Within r²SCAN, tetragonal Cu2AlSnSe4 (space group I-42m) is found to have a Poisson ratio of 0.41, a density of 5.13 g/cm³ and a hydrostatic bulk modulus of 60.2 GPa. V14MoRh (space group P4/mmm) was studied in r²SCAN, where its Poisson ratio equals 0.39, its density equals 7.08 g/cm³ and its hydrostatic bulk modulus equals 195 GPa. Nb (space group Im-3m) was studied in r²SCAN, where its Poisson ratio equals 0.44, its density equals 8.57 g/cm³, its hydrostatic bulk modulus equals 176 GPa, its universal anisotropy index equals 3.6, its bulk over shear modulus equals 7.36 and its longitudinal sound speed equals 4.93 km/s. Experimentally, Nb (Im-3m) has a Poisson's ratio of 0.4 (polycrystal, 295 K), a density of 8.57 g/cm³ (cubic, 298 K), a bulk modulus of 168 GPa (bcc, 293 K, adiabatic) and a longitudinal speed of sound of 5.07 km/s.